Computed values

With DFT-r2SCAN, we obtain for ScZr5Ru4 in P4/mmm, No. 123 an energy above the convex hull of 54 meV/atom, a cohesive energy of 6.31 eV/atom, a density of states at the Fermi level of 0.45 per eV per atom, a bare linear specific-heat coefficient γb of 10.6 mJ/(mol K²) and a ρ_calc of 8.06 g/cc.

With DFT-r2SCAN, we obtain for Mg2NiGe in P63/mmc an energy above the convex hull of 96 meV/atom, a cohesive energy of 3.25 eV/atom, a density of states at the Fermi level of 0.35 per eV per atom, a bare linear specific-heat coefficient γb of 3.28 mJ/(mol K²) and a ρ_calc of 4.60 g/cc.

With r2SCAN+rVV10, quasi-harmonic to first order, at constant pressure, with the electrons' part, if any, we obtain for Ca5Al2Bi6 in Pbam, No. 55 a heat capacity at constant pressure at 300 K (r2SCAN) of 320 J/(mol K).

Calculations on PtS-type platinous oxide (PtO) with DFT-r2SCAN yield a min. optical phonon freq. at Γ (imag. as negative) of 135.9 cm⁻¹, an orientation-averaged linear thermal expansion coefficient αL(300 K) of 4.626 ppm/K, a CTE perpendicular to c at 300 K of 3.650 ppm/K, a linear thermal expansion coefficient parallel to the c axis at 300 K of 6.577 ppm/K, a mean Gruneisen parameter ⟨γ⟩ (300 K) of 1.179 and a Cp(300 K) of 37.96 J/(mol K).

With DFT-r2SCAN, we obtain for Ag8Au2Ga in C2/m, No. 12 an energy above the convex hull of 35 meV/atom, a cohesive energy of 3.00 eV/atom, a density of states at the Fermi level of 0.27 per eV per atom, a bare linear specific-heat coefficient γb of 7.0 mJ/(mol K²), a ρ_calc of 11.65 g/cc and a formation energy with SOC of -0.029 eV/atom.

Calculations on Ag3Sn co-doped with Pt (4 of 18 Ag sites) and Bi (1 of 6 Sn sites) with DFT-r2SCAN (remark: it fails the test of stability) yield a volume change on formation from the elements of -6.66 %, a ΔHf of -0.110 eV/atom and a signed distance to the convex hull of competing phases (negative if stable) of 0.12 eV/atom.

Calculations on HfTiB4 in Immm, No. 71 with DFT-r2SCAN yield an energy above the convex hull of 28 meV/atom, a cohesive energy of 7.03 eV/atom, a density of states at the Fermi level of 0.11 per eV per atom, a bare linear specific-heat coefficient γb of 1.50 mJ/(mol K²), a ρ_calc of 8.06 g/cc and a formation energy with SOC of -1.065 eV/atom.

Calculations on Hf2Co2Zn in Immm, No. 71 with PBEsol+DMFT yield a γel of 11.125 mJ/(mol K²).

Calculations on BaMg4Ag in Pmma with DFT-r2SCAN yield an energy above the convex hull of 26 meV/atom, a cohesive energy of 2.08 eV/atom, a density of states at the Fermi level of 0.66 per eV per atom, a bare linear specific-heat coefficient γb of 9.30 mJ/(mol K²) and a ρ_calc of 3.41 g/cc.

In the lab, HfMo2 (Fd-3m) shows a formation enthalpy of -19.2 kJ/mol (powder, high-temperature direct synthesis calorimetry). In the lab, HfMo2 (phase not stated) shows a density of 11.5 g/cm³ (approximate). Calculations on HfMo2 in P6_3/mmc, No. 194 with DFT-r2SCAN yield an energy above the convex hull of 8 meV/atom, a cohesive energy of 6.03 eV/atom, a density of states at the Fermi level of 0.55 per eV per atom, a bare linear specific-heat coefficient γb of 3.87 mJ/(mol K²), a ρ_calc of 11.43 g/cc and a formation energy with SOC of -0.160 eV/atom.

Calculations on Ba2IrAuGe in P4/nmm, No. 129 with DFT-r2SCAN yield an energy above the convex hull of 64 meV/atom, a cohesive energy of 4.36 eV/atom, a density of states at the Fermi level of 0.66 per eV per atom, a bare linear specific-heat coefficient γb of 7.75 mJ/(mol K²), a ρ_calc of 7.86 g/cc and a formation energy with SOC of -0.642 eV/atom.

Measurements on Bi2GeO5 (Cmc21) find a volume of 14.46 Å³/atom (diffraction). Calculations on Bi2GeO5 in Cmc21 with DFT-r2SCAN yield an equilibrium volume at 300 K of 14.82 Å3/atom, a mass density at 300 K of 7.99 g/cc, a static bulk modulus B0 of 66 GPa, a bulk modulus B at 0 K of 63 GPa, a bulk modulus B at 300 K of 59 GPa and a Cp(300 K) of 160.8 J/(mol K).